First-principles data

Task: estimate the r2SCAN meta-GGA result for rhombohedral Sr<sub>2</sub>MgAl<sub>3</sub> (space group R-3m, no. 166).
Answer: E<sub>form</sub> -0.22 eV atom⁻¹

Q: What does vdW-DF2 give for C15b ZrNi<sub>5</sub>?
A: The E<sub>form</sub> is -0.35 eV atom⁻¹.
In the lab, ZrNi5 (F-43m) shows a formation enthalpy of -209.9 kJ/mol (powder, calorimetry).

Task: estimate the TPSS result for zircon-type scandium vanadate (space group I4<sub>1</sub>/amd, no. 141) (remark: doubtful: it includes the strain energy of another functional's geometry).
Answer: E<sub>form</sub> -2.86 eV atom⁻¹

Q: What does HSE06 hybrid DFT give for In5GaS8 (space group I-4)?
A: The E<sub>form</sub> is -0.56 eV atom⁻¹.

Q: What does r²SCAN+D3(BJ) give for monoclinic TaPt<sub>2</sub>S<sub>2</sub>Se<sub>4</sub> (space group Cm, no. 8)?
A: The E<sub>form</sub> is -0.61 eV atom⁻¹.

Q: What does DFT (PBE) give for cubic ThRh<sub>3</sub> (space group Pm-3m, no. 221)?
A: The E<sub>form</sub> is -0.70 eV atom⁻¹.
As measured, ThRh3 (Pm-3m) has a formation enthalpy of -241 kJ/mol (high-temperature direct synthesis calorimetry).

Task: estimate the HSEsol result for BaBi2Ta2O9 (space group I4/mmm).
Answer: E<sub>form</sub> -2.45 eV atom⁻¹

Task: estimate the rev-vdW-DF2 result for rhombohedral BaLa<sub>2</sub>Pt (space group R3m, no. 160) (remark: doubtful: it includes the strain energy of another functional's geometry).
Answer: E<sub>form</sub> -0.53 eV atom⁻¹

Task: estimate the r2SCAN meta-GGA result for tetragonal MgBeSi<sub>2</sub>As<sub>4</sub> (space group I-4, no. 82).
Answer: E<sub>form</sub> -0.32 eV atom⁻¹

Q: What does r²SCAN+rVV10 give for orthorhombic C<sub>3</sub>H<sub>7</sub>N<sub>2</sub>NaO<sub>5</sub> (space group P2<sub>1</sub>2<sub>1</sub>2<sub>1</sub>, no. 19)?
A: The E<sub>form</sub> is -0.67 eV atom⁻¹.

Q: What does MACE-MPA-0 (machine-learned potential) give for cubic SrCaAuSb (space group F-43m, no. 216)?
A: The E<sub>form</sub> is -0.91 eV atom⁻¹.

Task: estimate the vdW-DF2 result for hexagonal Mg<sub>2</sub>Sc<sub>2</sub>O<sub>5</sub> (space group P6<sub>3</sub>/mmc, no. 194) (remark: doubtful: it includes the strain energy of another functional's geometry).
Answer: E<sub>form</sub> -3.55 eV atom⁻¹